Simulation summary

Compound, Space group, System, Method, Average volume per atom [Å^3/atom], measured
SnCoCuAu, #156, -, PET-OMat-S (machine-learned potential), 17.5, -
PtTi₅, #65, uniaxial strain ∥ [010]: +3%, PET-MAD-S 1.6 (machine-learned potential), 16.7, -
Al₄NbTi, #38, -, SevenNet-l3i5 (machine-learned potential), 16.1, -
V₂ZrScAs₂, #107, -, PBEsol, 16.1, -
Ti₆SiSb₂, #189, -, r²SCAN, 17.8, -
Zr4FeIr3, I4/mmm, -, HSE06, 17.5, -
C₇H₁₂INO, #2, -, r²SCAN+rVV10, 9.2, "volume 9.99 Å³/atom (293 K, diffraction)"
VAlSi₇O₁₈, #1, -, r²SCAN+rVV10, 12.7, -